First-principles data

In the lab, PbTe (Fm-3m) shows a highest zone-centre phonon of 18 cm⁻¹ (rock salt, 5 K, optical spectroscopy). At the r2SCAN+rVV10 level, rocksalt lead(II) telluride in Fm-3m (remark: without LO-TO splitting) shows a highest Γ-point phonon frequency of 32 cm^-1.
According to DFT (r2SCAN), eta-W3Mn3C (remark: without LO-TO splitting) has a highest Γ-point phonon frequency of 708 cm^-1.
At the r2SCAN+U level, SrLaFeRuO6 in Pc (remark: without LO-TO splitting) shows a highest Γ-point phonon frequency of 700 cm^-1.
At the DFT (PBEsol) level, Pb2ZnTe3 in Immm (remark: without LO-TO splitting) shows a highest Γ-point phonon frequency of 121 cm^-1.
At the DFT (r2SCAN) level, luzonite Cu3AsS4 (remark: without LO-TO splitting) shows a highest Γ-point phonon frequency of 331 cm^-1.
In the lab, AgAlO2 (3-layer polytype, R-3m) at ambient pressure shows a highest zone-centre phonon of 711 cm⁻¹ (powder, Raman). At the DFT (r2SCAN) level, delafossite AgAlO2 in R-3m (at 12 GPa) (remark: without LO-TO splitting) shows a highest Γ-point phonon frequency of 766 cm^-1.
According to SevenNet-l3i5 (machine-learned potential), Fe2Ag3Ge in P6_3/mmc (remark: without LO-TO splitting) has a highest Γ-point phonon frequency of 283 cm^-1.
According to r2SCAN+rVV10, Rb3KNa2Bi2 in P3m1 (remark: without LO-TO splitting) has a highest Γ-point phonon frequency of 141 cm^-1.
At the DFT (PBEsol) level, WMo2Cr in F-43m ((001) biaxial strain, ε = -1.5%) (remark: without LO-TO splitting) shows a highest Γ-point phonon frequency of 274 cm^-1.
Experimentally, unstrained HfO2 (P21/c) has a highest zone-centre phonon of 773 cm⁻¹ (Raman scattering). According to DFT (r2SCAN), HfO2 in P42/nmc (+1.8% shear strain between [001] and [110]) (remark: without LO-TO splitting) has a highest Γ-point phonon frequency of 676 cm^-1.
According to vdW-DF2, TlMgGaCl6 in P312 (remark: without LO-TO splitting) has a highest Γ-point phonon frequency of 280 cm^-1.
According to DFT (PBEsol), La3SbBiAs in C2/c (external pressure of 2 GPa) (remark: without LO-TO splitting) has a highest Γ-point phonon frequency of 157 cm^-1.
According to DFT (PBEsol), In4GaAl3As8 in P-4m2 (remark: without LO-TO splitting) has a highest Γ-point phonon frequency of 360 cm^-1.
According to DFT (PBEsol), Pb2Ge3C in Cm (external pressure of 6 GPa) (remark: without LO-TO splitting) has a highest Γ-point phonon frequency of 651 cm^-1.
According to DFT (PBEsol), BeLiVO4 in I-4 (remark: without LO-TO splitting) has a highest Γ-point phonon frequency of 874 cm^-1.
According to DFT (PBEsol), Pd7Li in Fm-3m (remark: without LO-TO splitting) has a highest Γ-point phonon frequency of 346 cm^-1.
At the PET-OMAD-S (machine-learned potential) level, Sr2IrH5 in I4mm (remark: without LO-TO splitting) shows a highest Γ-point phonon frequency of 1938 cm^-1.
At the DFT (r2SCAN) level, LaNi2In in Pmma (remark: without LO-TO splitting) shows a highest Γ-point phonon frequency of 231 cm^-1.
According to DFT (r2SCAN), BaTaS3 in P6_3/mmc (remark: has imaginary modes; without LO-TO splitting) has a highest Γ-point phonon frequency of 393 cm^-1.
According to hybrid DFT (HSE06), NiCuAl2 in P3m1 (remark: without LO-TO splitting) has a highest Γ-point phonon frequency of 359 cm^-1.
At the r2SCAN+D3(BJ) level, MgPb2I6 in C2/m ([010] axis strained uniaxially by -3%) (remark: without LO-TO splitting) shows a highest Γ-point phonon frequency of 215 cm^-1.
At the SevenNet-0 (machine-learned potential) level, LaFeCo2 in R-3m (remark: without LO-TO splitting) shows a highest Γ-point phonon frequency of 223 cm^-1.
According to PET-MAD-S 1.6 (machine-learned potential), PbSiN2 in I-42d (remark: without LO-TO splitting) has a highest Γ-point phonon frequency of 975 cm^-1.
According to r2SCAN+U+rVV10, K2Mo2O5(C2O4)2·2H2O in P2_1/c (remark: without LO-TO splitting) has a highest Γ-point phonon frequency of 3435 cm^-1.